First-principles data

Task: estimate the r2SCAN result for tetragonal Sr2Ni4Ga3Sn (P-4m2).
Answer: V/N 18.4 A^3/atom

Task: estimate the Tersoff (force field) result for rhombohedral SiGe (R3) (at a pressure of 5 GPa).
Answer: V/N 18.6 A^3/atom

Task: estimate the PET-OMat-S (machine-learned potential) result for antiperovskite Sc3InN (Pm-3m) (-1.2% uniaxial strain along [110]).
Answer: V/N 17.8 A^3/atom
Measurements on unstrained Sc3InN (Pm-3m) find a volume of 17.60 Å³/atom (diffraction).

Q: What does r2SCAN+D3(BJ) give for double perovskite MgLa2GeO6?
A: The V/N is 11.6 A^3/atom.

Task: estimate the r2SCAN result for ZrTi4Ru5 (P4/mmm).
Answer: V/N 15.0 A^3/atom

Q: What does r2SCAN+rVV10 give for monoclinic IrTeF7 (P2_1)?
A: The V/N is 13.8 A^3/atom.

Task: estimate the r2SCAN+rVV10 result for NaBiTeS (R3m).
Answer: V/N 27.7 A^3/atom

Q: What does PET-OMat-S (machine-learned potential) give for monoclinic Ru4Ag2CuNi5 (Cm) (ordered, space group Cm, 22% unlike pairs)?
A: The V/N is 13.2 A^3/atom.